Calculated properties

* hexagonal TiS (titanium sulfide) in #187: DFT-r2SCAN frequency-pressure slope of the highest phonon mode 3.8 cm-1/GPa, mode Grüneisen parameter of the highest-frequency phonon 1.46, lowest Grüneisen parameter among modes from 50 cm-1 upward 1.46, bulk modulus 147 GPa
* tetragonal TaSe4 (tantalum selenide) in #124: DFT-r2SCAN frequency-pressure slope of the highest phonon mode 3.0 cm-1/GPa, mode Grüneisen parameter of the highest-frequency phonon 0.75, lowest Grüneisen parameter among modes from 50 cm-1 upward 0.3, bulk modulus 56 GPa
* orthorhombic perovskite LaTmO3: DFT-r2SCAN frequency-pressure slope of the highest phonon mode 5.7 cm-1/GPa, mode Grüneisen parameter of the highest-frequency phonon 1.40, lowest Grüneisen parameter among modes from 50 cm-1 upward 0.3, bulk modulus 155 GPa
* B2 AuZn in #221: DFT-r2SCAN frequency-pressure slope of the highest phonon mode 3.4 cm-1/GPa, mode Grüneisen parameter of the highest-frequency phonon 3.40, lowest Grüneisen parameter among modes from 50 cm-1 upward 3.4, bulk modulus 136 GPa [experiment: bulk modulus = 131.5 GPa (single crystal, from measured elastic constants)]
* hexagonal YAuGe (yttrium gold germanide) in #186: DFT-r2SCAN frequency-pressure slope of the highest phonon mode 3.5 cm-1/GPa, mode Grüneisen parameter of the highest-frequency phonon 1.65, lowest Grüneisen parameter among modes from 50 cm-1 upward 1.65, bulk modulus 95 GPa
* rhombohedral Ba6Os2ON6 in #148: DFT-r2SCAN frequency-pressure slope of the highest phonon mode 5.7 cm-1/GPa, mode Grüneisen parameter of the highest-frequency phonon 0.38, lowest Grüneisen parameter among modes from 50 cm-1 upward -0.64, bulk modulus 59 GPa
* orthorhombic Y3Co2Ge3 (yttrium cobalt germanide) in #63: DFT-r2SCAN frequency-pressure slope of the highest phonon mode 3.5 cm-1/GPa, mode Grüneisen parameter of the highest-frequency phonon 1.30, lowest Grüneisen parameter among modes from 50 cm-1 upward 1.1, bulk modulus 97 GPa